Computed values

compound  space group  system  method  remark  result  measured
Y2GeMoO8  I-4  -  DFT (r2SCAN)  -  electric field gradient Vzz at Ge 3.34 ×10²¹ V/m²; quadrupole asymmetry parameter for germanium 0.00; unsigned quadrupole coupling constant (QCC) of Ge 15.8 MHz; highest-frequency Ge NQR line 2.64 MHz; electric field gradient Vzz at Mo 12.5 ×10²¹ V/m²; quadrupole asymmetry parameter for molybdenum 0.00  -
rhombohedral Am₇O₁₂  No. 148  -  DFT (r2SCAN)  -  n(Am 6d) per atom summed over filled states 1.2; DOS-weighted average of E − EF over occupied Am 6d states -4.43 eV; n(Am 5f) per atom summed over filled states 6.1; DOS-weighted average of E − EF over occupied Am 5f states -1.18 eV; n(O 2p) per atom summed over filled states 4.7; DOS-weighted average of E − EF over occupied O 2p states -3.88 eV  -
tetragonal Fe₂Rh₃Al₅  No. 123  double counting: fixed, bands: r2scan, kelvin: 600  r²SCAN+DMFT at 600 K with a fixed double counting, paramagnetic  -  theoretical paramagnetic-phase band gap from dynamical mean-field theory 0.0 eV; largest long-lived local moment along one axis in paramagnetic DMFT 0.49 μB; highest DMFT-calculated instantaneous local moment along the quantization axis 1.69 μB  -
ScF3  Pm-3m  interstitial Sc, in the growth that favours it most  r²SCAN with HSE06 band edges  -  formation energy in the +3 charge state with the Fermi level at the valence band maximum -18.73 eV; formation energy in the +2 charge state with the Fermi level at the valence band maximum -12.63 eV; formation energy in the 0 charge state with the Fermi level at the valence band maximum 2.56 eV  -
NbTa2Mo  F-43m  -  HISS  -  theoretical bandgap energy 0.0 eV  -
Ag2AuAlF6  C2/m  electrons  r²SCAN + SOC  -  thermopower S with 1e+18 carriers/cm³ at 300 K -536 uV/K; thermopower S with 1e+19 carriers/cm³ at 300 K -340 uV/K; thermopower S with 1e+20 carriers/cm³ at 300 K -158 uV/K; thermopower S with 1e+21 carriers/cm³ at 300 K -46 uV/K  -
tetragonal CuAu₂Zn₃  No. 123  -  DFT (PBEsol)  -  mean density of states in a window of roughly ±0.2 eV centred on EF 0.238 states/eV per atom  -
tetragonal Pd₇GaGe₂  No. 139  -  DFT (r2SCAN)  -  unsigned quadrupole coupling constant (QCC) of Ge 4.24 MHz; highest-frequency Ge NQR line 0.707 MHz  -
monoclinic Cs₂GaAlTi₂O₈(100) surface  No. 4  -  DFT (r2SCAN)  -  surface energy σ 0.5 J m-2  -
cubic Fe₁₅Co  No. 221  -  DFT (r2SCAN)  -  formation energy per atom 0.0 eV atom⁻¹  -
trigonal AuInSb  No. 156  -  r²SCAN+SOC  doubtful: it includes the strain energy of another functional's geometry  formation energy per atom -0.1 eV atom⁻¹  -
rhombohedral Na₂Mg(CO₃)₂  No. 148  -  optB86b-vdW  -  lattice constant a 4.954 Å; unit-cell edge length c 16.299 Å  a = 4.946, c = 16.422 Å (diffraction)
Ca(N3)2  Fddd  -  r²SCAN shifted to the HSE06 gap  -  refractive index n (λ → ∞) 1.93; electronic contribution to the dielectric constant 3.71; index of refraction at 589 nm 1.98; long-wavelength Δn 0.673; optical anisotropy Δn (589 nm) 0.740; Abbe number 24  -
orthorhombic MoMn₂B₄  No. 71  -  DFT (PBEsol)  -  electronic mean free path λ at T = 300 K weighted by contribution to the current 15 nm; spin polarisation of the current towards the majority spin 33 %  -
Cu2AlBSe4  I-4  +3% uniaxial strain along [001]  DFT (r2SCAN)  without LO-TO splitting  top zone-centre optical mode 531 cm⁻¹  -
amorphous Sb29Ge8Se53Te10  -  -  r²SCAN+rVV10  a learned potential made the glass; this method failed its lab check; its conductivities tend to be low  κAF at 300 K 0.155 W/(m K); heat diffusivity at 300 K 0.122 mm²/s  -